When Na3CrH6 [C2/m] (-1.5% biaxial strain in the (001) plane) is calculated with LDA, the maximum atom-resolved spin moment is 2.864 μ_B.

When cesium sodium iron chloride double perovskite [Fm-3m] (shear strain of +0.75% between the [001] and [110] directions) is calculated with LDA, the maximum atom-resolved spin moment is 3.881 μ_B. When unstrained Cs2NaFeCl6 (Fm-3m) is measured, the ordered moment is 3.4 μB (for Fe, 1.5 K, neutron powder diffraction).